Task: estimate the vdW-DF-cx result for alpha-MnS.
Answer: Mn spin moment 3.28 μ_B
As measured, MnS (Fm-3m) has an ordered moment of 5 μB (α, for Mn, low temperature, neutron diffraction).

Q: What does SCAN give for h-MnYO3 (P6_3cm, No. 185)?
A: The Mn spin moment is 3.13 μ_B.
In the lab, MnYO3 (P63cm) shows an ordered moment of 3.24 μB (hexagonal, for Mn, 6 K, neutron powder diffraction).